DFT results

With r2SCAN meta-GGA, we obtain for hexagonal scandium beryllium silicide ScBeSi in #194 a ρ(300 K) of 14.3 μΩ-cm.
Calculations on Ti2InC MAX phase (at a pressure of 5 GPa) with DFT (PBEsol) yield a ρ(300 K) of 10.6 μΩ-cm. Experimentally, Ti2InC (P63/mmc) at ambient pressure has a resistivity of 20 μΩ cm (300 K).
With DFT (PBEsol), we obtain for hexagonal nickel palladium silicide NiPdSi in #189 a ρ(300 K) of 18.8 μΩ-cm.
Calculations on hexagonal BaAg2 intermetallic in #191 with r2SCAN meta-GGA yield a ρ(300 K) of 14.4 μΩ-cm.
With DFT (PBEsol), we obtain for fluorite-type PtGa2 (+1.12% [110]/[001] shear strain) a ρ(300 K) of 11.1 μΩ-cm. In experiments on unstrained PtGa2 (Fm-3m), the resistivity is 19.05 μΩ cm (single crystal, 293 K, four-probe).
Calculations on B2 NiAl in Pm-3m with r2SCAN meta-GGA yield a ρ(300 K) of 5.5 μΩ-cm. In the lab, NiAl (Pm-3m) shows a resistivity of 22 μΩ cm (cubic).
Calculations on Ta2Mo3 in R-3m with DFT (PBEsol) yield a ρ(300 K) of 5.5 μΩ-cm. When Mo0.6Ta0.4 (alloy, Im-3m) is measured, the resistivity is 21.2 μΩ cm (273 K, dc four-probe).
With DFT (PBEsol), we obtain for hcp Mg in #194 (+0.5% isotropic strain within the (0001) plane) a ρ(300 K) of 3.9 μΩ-cm. Experimentally, unstrained Mg (hexagonal, P63/mmc) has a resistivity of 4.45 μΩ cm (298 K).
Calculations on orthorhombic LaAu intermetallic in #63 with r2SCAN meta-GGA yield a ρ(300 K) of 24.1 μΩ-cm.
With DFT (PBEsol), we obtain for L12 Ag3Au a ρ(300 K) of 2.1 μΩ-cm.
With DFT (PBEsol), we obtain for AlB2-type ZrB2 (-0.5% isotropic strain within the (10-10) plane) a ρ(300 K) of 4.7 μΩ-cm. Measurements on unstrained ZrB2 (AlB2 type, P6/mmm) find a resistivity of 9.2 μΩ cm (293 K).
With DFT (PBEsol), we obtain for hexagonal tantalum molybdenum nitride TaMoN2 in #187 (remark: doubtful) a ρ(300 K) of 33.5 μΩ-cm.
Calculations on D022 TaAl3 (at a pressure of 9 GPa) with DFT (PBEsol) (remark: doubtful) yield a ρ(300 K) of 18.7 μΩ-cm. In experiments on TaAl3 (I4/mmm) at ambient pressure, the resistivity is 141.9 μΩ cm.
With DFT (PBEsol), we obtain for hexagonal actinium aluminum iodide Ac2Al2I in #194 a ρ(300 K) of 32.0 μΩ-cm.
Calculations on rock-salt HfN in Fm-3m (at 4.5 GPa) with r2SCAN meta-GGA yield a ρ(300 K) of 14.6 μΩ-cm. When HfN (fcc, Fm-3m) at ambient pressure is measured, the resistivity is 33 μΩ cm.
With r2SCAN meta-GGA, we obtain for delta-AuSn in P63/mmc (at 6 GPa) a ρ(300 K) of 10.8 μΩ-cm. Measurements on AuSn (nickel arsenide structure, P63/mmc) at ambient pressure find a resistivity of 10 μΩ cm (298 K, approximate).